Simulation summary

rhombohedral AgPbSeI (R3m) was studied in r2SCAN (remark: doubtful), where its CBM effective mass equals 0.31 m₀. Ba5Nb4O15(0001) on a SiO2(101) (I-42d) substrate was studied in r2SCAN+rVV10, where its shortest interatomic distance across the interface equals 2.73 Å and its interfacial dipole energy equals -1.04 eV. MoPt2 (Immm) (-1.5% uniaxial strain along [100]) was studied in BEEF-vdW, where its volume equals 15.5 Å³ per atom. In experiments on unstrained MoPt2 (Immm), the volume is 14.77 Å³/atom (diffraction). tetragonal Ti2FeIr (P4/mmm) was studied in r2SCAN, where its elastic tensor component C11 equals 298 GPa, its elastic tensor component C12 equals 120 GPa, its elastic tensor component C13 equals 131 GPa, its elastic tensor component C33 equals 321 GPa, its elastic tensor component C44 equals 91.4 GPa and its elastic tensor component C66 equals 77.8 GPa. orthorhombic LaZnGa4 (Cmcm) was studied in r2SCAN, where its La 5d partial density of states at the Fermi level per eV per La atom equals 0.44, its La 4f partial density of states at the Fermi level per eV per La atom equals 0.13, its Zn 3d partial density of states at the Fermi level per eV per Zn atom equals 0.015, its Ga 4s partial density of states at the Fermi level per eV per Ga atom equals 0.076 and its Ga 4p partial density of states at the Fermi level per eV per Ga atom equals 0.25. trigonal Y2CF2 (P-3m1) (for T = 600 K) was studied in r2SCAN, where its phononic part of the thermal conductivity equals 3.7 W m-1 K-1, its lattice contribution to thermal conductivity in the isotopically pure limit equals 3.7 W m-1 K-1, its lattice thermal conductivity including grain-boundary scattering (100 nm grains) equals 3.1 W m-1 K-1, its phonon thermal diffusivity equals 1.4 mm²/s, its isochoric heat capacity per unit volume equals 2.70 MJ/(m³ K) and its mode-heat-capacity-weighted average anharmonic linewidth as a percentage of frequency equals 5.2. Within r2SCAN+rVV10, tetragonal La2PbSe (I41/amd) is found to have a La 5d partial density of states at the Fermi level per eV per La atom of 0.20, a La 4f partial density of states at the Fermi level per eV per La atom of 0.046, a Pb 6s partial density of states at the Fermi level per eV per Pb atom of 0.001, a Pb 6p partial density of states at the Fermi level per eV per Pb atom of 0.28 and a Se 4p partial density of states at the Fermi level per eV per Se atom of 0.028. orthorhombic Cs2LiPbBr5 (Cmc21) was studied in r2SCAN+rVV10, where its barycentre of the filled part of the Br 4p band referenced to the valence band edge E_v equals -1.18 eV. cubic AgCu3Cr4O12 (Im-3) was studied in r2SCAN+U, where its elastic tensor component C11 equals 379 GPa, its elastic tensor component C12 equals 149 GPa and its elastic tensor component C44 equals 96.3 GPa. Within HSE06, triclinic ZnNbF6 (P-1) is found to have a size of the largest magnetic moment inside any niobium atomic sphere of 0.49 Bohr magnetons. Within r2SCAN, the (110) facet of orthorhombic VSnS4 (Imma) (7.4-Å-thick slab) is found to have a surface energy σ of 0.24 J m-2. Within HSE06, FrK2I3 (P-3m1) is found to have a calculated min. direct gap of 4.69 eV, a calculated band gap including spin-orbit coupling of 4.34 eV and a calculated lowest direct energy gap with spin–orbit effects of 4.34 eV. Within r2SCAN, Sr2PtCu3As4 (P-4m2) is found to have a plasma frequency of 4.40 eV, a Fermi velocity v_F (rms) of 5.91 ×10⁵ m/s, an electrical resistivity times electron MFP of 16.9 ×10⁻¹⁶ Ω m², a minimum plasma frequency of 2.92 eV, a highest plasma frequency ω_p in any direction of 4.97 eV and a resistivity × MFP along the best axis of 13.8 ×10⁻¹⁶ Ω m². Within r2SCAN, monoclinic IrCu3 (C2/m) is found to have a DOS near E_F (about ±0.2 eV) of 0.645 states/eV per atom and an average Fermi velocity of 4.074 10⁵ m/s. hexagonal Zn2Sn3O8 (P63mc) was studied in r2SCAN with spin–orbit coupling, where its VB spin splitting equals 0.00 meV and its magnitude of the conduction-band spin splitting equals 0.00 meV. Tb2O2Te(101) on a La2Pd2O5(100) substrate was studied in r2SCAN+rVV10, where its work of separation W_sep equals 1.61 J m-2, its shortest interatomic distance across the interface equals 2.22 Å and its interfacial dipole energy equals -0.565 eV.